Calculated properties

Formula  Space group  Method  Result  measured
filled skutterudite BaRu$_{4}$P$_{12}$  -  r²SCAN  stiffness coefficient c$_{11}$ 291 GPa; stiffness coefficient c$_{12}$ 99.9 GPa; stiffness coefficient c$_{44}$ 111 GPa  -
Na2B2O4(OH)4·6H2O  P-1  r2SCAN+rVV10  stiffness coefficient c$_{44}$ 16.3 GPa; stiffness coefficient c$_{55}$ 11.0 GPa; stiffness coefficient c$_{66}$ 9.1 GPa; stiffness coefficient c$_{14}$ -0.8 GPa; stiffness coefficient c$_{15}$ -4.9 GPa; stiffness coefficient c$_{16}$ -0.4 GPa  -
rhombohedral NdOF  R-3m  r²SCAN  stiffness coefficient c$_{11}$ 219 GPa; stiffness coefficient c$_{12}$ 97.8 GPa; stiffness coefficient c$_{13}$ 91.1 GPa; stiffness coefficient c$_{33}$ 204 GPa; stiffness coefficient c$_{44}$ 66.7 GPa; stiffness coefficient c$_{14}$ 12.2 GPa  -
Gd$_{3}$AuO$_{6}$  P-1  r²SCAN  stiffness coefficient c$_{24}$ -8.5 GPa; stiffness coefficient c$_{25}$ -11.5 GPa; stiffness coefficient c$_{26}$ 12.1 GPa; stiffness coefficient c$_{34}$ -6.7 GPa; stiffness coefficient c$_{35}$ -26.0 GPa; stiffness coefficient c$_{36}$ 0.3 GPa  -
Ba$_{3}$AlN$_{3}$  P2$_{1}$/c  r²SCAN  stiffness coefficient c$_{44}$ 40.0 GPa; stiffness coefficient c$_{55}$ 31.7 GPa; stiffness coefficient c$_{66}$ 15.1 GPa; stiffness coefficient c$_{15}$ 9.0 GPa; stiffness coefficient c$_{25}$ 1.1 GPa; stiffness coefficient c$_{35}$ 12.9 GPa  -
Zr6MnAl2  P-62m  r²SCAN  stiffness coefficient c$_{11}$ 165 GPa; stiffness coefficient c$_{12}$ 56.5 GPa; stiffness coefficient c$_{13}$ 64.3 GPa; stiffness coefficient c$_{33}$ 109 GPa; stiffness coefficient c$_{44}$ 49.3 GPa  -
K$_{2}$CoF$_{4}$  C2/m  r2SCAN+U  stiffness coefficient c$_{11}$ 87.9 GPa; stiffness coefficient c$_{12}$ 41.5 GPa; stiffness coefficient c$_{13}$ 31.6 GPa; stiffness coefficient c$_{22}$ 86.0 GPa; stiffness coefficient c$_{23}$ 31.7 GPa; stiffness coefficient c$_{33}$ 95.3 GPa  -
C2H8AgClN2O4  P21/c  r2SCAN+rVV10  stiffness coefficient c$_{44}$ 8.1 GPa; stiffness coefficient c$_{55}$ 9.2 GPa; stiffness coefficient c$_{66}$ 8.5 GPa; stiffness coefficient c$_{15}$ -3.7 GPa; stiffness coefficient c$_{25}$ 0.1 GPa; stiffness coefficient c$_{35}$ -3.4 GPa  -
hcp Sc  P63/mmc  r²SCAN  stiffness coefficient c$_{11}$ 109 GPa; stiffness coefficient c$_{12}$ 43.4 GPa; stiffness coefficient c$_{13}$ 21.4 GPa; stiffness coefficient c$_{33}$ 124 GPa; stiffness coefficient c$_{44}$ 35.3 GPa  C11 99.3 GPa (α, hcp, 300 K), C12 44.8 GPa (single crystal, 300 K), C13 29.4 GPa (295 K, measured values compiled by Hearmon), C33 106.9 GPa (hcp, single crystal, 298 K), C44 27.2 GPa (α, close-packed hexagonal, single crystal, 300 K)
MgCdSn2As4  I-4  r2SCAN+rVV10  stiffness coefficient c$_{16}$ 0.6 GPa  -
Fe$_{7}$Ge$_{3}$  C2/m  r²SCAN  stiffness coefficient c$_{44}$ 96.2 GPa; stiffness coefficient c$_{55}$ 42.7 GPa; stiffness coefficient c$_{66}$ 107 GPa; stiffness coefficient c$_{15}$ 15.5 GPa; stiffness coefficient c$_{25}$ 6.6 GPa; stiffness coefficient c$_{35}$ -17.7 GPa  -
BiTi$_{4}$S$_{8}$  C2  r²SCAN  stiffness coefficient c$_{44}$ 22.9 GPa; stiffness coefficient c$_{55}$ 26.2 GPa; stiffness coefficient c$_{66}$ 44.7 GPa; stiffness coefficient c$_{15}$ 8.9 GPa; stiffness coefficient c$_{25}$ -6.9 GPa; stiffness coefficient c$_{35}$ -0.6 GPa  -